Simulation summary

PbLi2Cl6 (P-31m) | r²SCAN+rVV10 | ΔEf -1.46 eV per atom
ZnK2Sb4 (I-42d) | r²SCAN+rVV10 | ΔEf -0.34 eV per atom
Th2Se5 (P42/nmc) | rev-vdW-DF2 | ΔEf -1.61 eV per atom
TaThAcO6 (Cmc2_1) | DFT-r2SCAN | ΔEf -3.73 eV per atom
Li3K2Sb (P-3m1) | DFT-r2SCAN | ΔEf -0.44 eV per atom
aluminum orthoborate (Pna2_1) | DFT-HSE06 | ΔEf -2.74 eV per atom
MgHf2B6 (R-3m) | DFT-PBE | ΔEf -0.66 eV per atom
InNi2U2 (P4/mbm) | DFT-r2SCAN | ΔEf -0.19 eV per atom
CdIn2Te4 (Ama2) | PET-MAD-S 1.6 (machine-learned potential) | ΔEf -0.51 eV per atom
chalcopyrite silver indium telluride | r²SCAN+rVV10 | ΔEf -0.33 eV per atom; vs measured: formation enthalpy = -115 kJ/mol, or -0.298 eV per atom (at 298 K, by electromotive force measurements)
ordered Sr0.5Ca0.5O (Fd-3m) | r²SCAN+rVV10 | ΔEf -3.13 eV per atom
Pt3Rb2Se4 (Fmmm) | r²SCAN+rVV10 | ΔEf -0.76 eV per atom